| crystal | symmetry | experiment | method | remark | enthalpy of formation [eV atom⁻¹] |
|---|---|---|---|---|---|
| C₂₂H₂₄N₄NiO₈ | P1̄, #2 | - | r2SCAN+rVV10 | - | -0.36 |
| VTeSe | P1̄, #2 | - | r2SCAN+rVV10 | - | -0.64 |
| beta-AgI | - | formation enthalpy = -62 kJ/mol, or -0.32 eV per atom (at 298 K, from a thermochemical table) | r2SCAN+rVV10 | - | -0.25 |
| CuRuTeO₆ | C2/c, #15 | - | r2SCAN meta-GGA | - | -0.94 |
| C₁₀H₆AgNO₂ | C2/c, #15 | - | r2SCAN+rVV10 | - | -0.15 |
| La₅Al₂Sb | I4/mcm, #140 | - | r2SCAN meta-GGA | - | -0.62 |
| W3TaRh2 | Fmm2 | - | HSE06 hybrid DFT | - | 0.02 |
| Ba₄Pd₃Pt | Pmm2, #25 | - | r2SCAN meta-GGA | - | -0.65 |
| Zn2FeV3O11 | P-1 | - | r2SCAN+U | - | -2.12 |
| CuSO₄ | I4̄, #82 | CuSO4 (Pnma): formation enthalpy = -771.4 kJ/mol, or -1.333 eV/atom (298 K) | MACE-MPA-0 (machine-learned potential) | doubtful: it relaxed to a cell whose proportions differ from the given one's by over 8% | -1.23 |
| NbHS₂ | R3m, #160 | - | r2SCAN+rVV10 | - | -1.00 |
| NaNi2CoO4 | P2/m | - | r2SCAN+U+rVV10 | - | -1.31 |
| SrPdIn₆ | P4/mmm, #123 | - | r2SCAN meta-GGA | - | -0.44 |
| LiBe2GaTe4 | I-42m | - | HSEsol | - | -0.58 |
| Ba₄Co₆F₁₉ | C2, #5 | - | r2SCAN+U | - | -3.05 |
| NaAgCl₄ | P2₁/c, #14 | - | r2SCAN+rVV10 | - | -1.02 |
| Cs₂KRhCl₆ | Fm3̄m, #225 | - | DFT (PBEsol) | - | -1.53 |
| CuZnO₂ | P3m1, #156 | - | DFT (PBEsol) | - | -0.94 |
| CsRb4Cl5 | Immm | - | HSE06 hybrid DFT | - | -2.07 |
| TiAg₅ | P4/mmm, #123 | - | vdW-DF2 | - | 0.05 |
| wakefieldite (YVO₄) | - | - | r2SCAN meta-GGA | - | -3.30 |
| SrAgSn₃ | I4mm, #107 | - | r2SCAN meta-GGA | - | -0.33 |
| Zn₃Se₂Te | P3m1, #156 | - | OFR2 | - | -0.64 |
| Y₂TeSe₂ | Immm, #71 | - | r2SCAN+rVV10 | - | -2.01 |